First-principles data

formula; symmetry; case; functional; remark; result; lab value
strontium hafnium oxide (Sr4HfO6); R-3c; (11-20)-oriented surface; r2SCAN; -; specific surface energy 0.86 J/m2; -
rubidium uranium iridium oxide (Rb2U3IrO12); R-3m; -; r2SCAN; -; formation energy from the elements -2.68 eV per atom; -
aluminum titanium oxide (AlTi2O5); Cmcm; -; r²SCAN+rVV10; the magnetic order is undecided; magnetization M 0.12 μ_B/atom; -
potassium lanthanum telluride (KLaTe2); R-3m; lanthanum antisite on the potassium site (La_K), in the growth limit that most favours this defect; r²SCAN+rVV10 with HSE06 band edges; further charges may be stable; defect formation energy of the +2 charge state for EF at the valence band edge -3.12 eV; -
CuIn3Se5; P1; -; HSE06; -; "calculated Eg^dir 1.19 eV; calculated energy gap including spin-orbit interaction 1.16 eV"; CuIn3Se5 (phase not stated): band gap 1.23 eV
Sc2SbSe; Pnma; Mo substituting for Sb, 1 in 8; PET-OMAD-S (machine-learned potential); -; substitution energy 4.52 eV; -
LiInHfCl6; P-31c; -; r²SCAN+rVV10; -; "average Bader volume per Li atom 3.6 Å³; average Bader volume per In atom 30.8 Å³; average Bader volume per Hf atom 11.5 Å³; average Bader volume per Cl atom 32.5 Å³"; -
indium zirconium telluride (InZr4Te8); P-3m1; -; r2SCAN; -; volume 36.4 Å3/atom; -
In; I4/mmm; -; LAK; -; "a-axis length 3.308 Å; c-axis lattice parameter 5.316 Å"; a = 3.25, c = 4.95 Å (tetragonal, 298 K)
yttrium magnesium sulfide (Y4MgS2); Cmcm; -; r²SCAN+rVV10; -; bulk modulus B 66 GPa; -
copper aluminum indium selenide (Cu3Al2InSe6); C2; -; HSE06+D3; -; calculated minimum direct band gap 1.623 eV; -
calcium magnesium selenide (Ca4MgSe5); R-3m; 600 K; r²SCAN+rVV10; -; "median heat-carrier MFP 7.7 nm; median heat-carrier speed 2.5 km/s; median heat-carrier lifetime 3.3 ps"; -
CGe6Pb3; R3m; in the Sn3Ge6C lattice; r2SCAN; -; density of electronic states g(E) within roughly 0.2 eV on either side of the Fermi level 0.289 states/eV per atom; -
GeO5Sn3; P2_1; copper substituting for tin (Cu_Sn); r²SCAN, against HSE06's band edges; -; "acceptor level above the VBM 0.91 eV; depth of the deepest CTL from the closest band edge 0.91 eV"; -
La3Rh2Zn2Si4; Immm; -; r2SCAN; -; ρλ along the worst axis 24.3 ×10⁻¹⁶ Ω m²; -
hexagonal O4PSm; -; -; r2SCAN; -; bulk modulus B 111 GPa; O4PSm (P21/c): bulk modulus 127 GPa (polycrystal)
BaZnGeSe4; Ama2; at 300 K; r²SCAN+rVV10; -; "lattice thermal conductivity κL 1.9 W/m·K; monoisotopic lattice thermal conductivity 2.0 W/m·K; lattice thermal conductivity of a polycrystal with 100 nm grains 1.3 W/m·K; phonon thermal diffusivity 1.4 mm²/s; ρc_v 1.38 MJ/(m³ K); anharmonic linewidth/frequency (heat-capacity-weighted, %) 1.8"; -
Na3GdMn3O3(AsO4)3; P63/m; -; r²SCAN+U; -; "sodium electric field gradient (Vzz) -1.57 ×10²¹ V/m²; EFG asymmetry (Na) 0.79; Na NQCC (absolute value) 3.94 MHz; highest Na NQR frequency 2.16 MHz; gadolinium electric field gradient (Vzz) 9.65 ×10²¹ V/m²; EFG asymmetry (Gd) 0.00"; -
cesium cerium iron oxide (Cs2CeFe2O6); R-3m; -; HSE06; -; calculated Eg 2.67 eV; -
LaNi2(100) [Fd-3m] deposited on MoSi2(001) [I4/mmm]; -; -; r²SCAN+rVV10; -; "work of separation W_sep 3.48 J/m2; shortest distance across the interface 2.20 Å; contact potential Vc -1.13 eV"; -
ErAu intermetallic; Cmcm; -; r2SCAN; -; "unscreened Drude plasma frequency ħω_p 4.08 eV; smallest principal Drude plasma energy ħω_p 3.78 eV; position of the lowest plasmon resonance 13.53 eV; negative of the ratio of the real to the imaginary part of the permittivity at 633 nm 0.67; solar-weighted absorptance of an optically thick sample 35 %; daylight transmission at 10 nm thickness 33 %"; -
strontium magnesium silicide (SrMg5Si3); Cmcm; -; r2SCAN; -; ρλ along the worst axis 605 ×10⁻¹⁶ Ω m²; -
sodium uranium vanadium selenide (Na3U2VSe6); C2/m; -; r2SCAN; -; "E above hull 12 meV/atom; atomization energy per atom 4.32 eV per atom; calculated density 5.90 g/cc; energy of formation including the spin-orbit interaction -1.479 eV per atom"; -
YPS4; I41/acd; at 300 K; r2SCAN; -; "median heat-carrier MFP 54 nm; median heat-carrier speed 2.7 km/s; median heat-carrier lifetime 16 ps"; -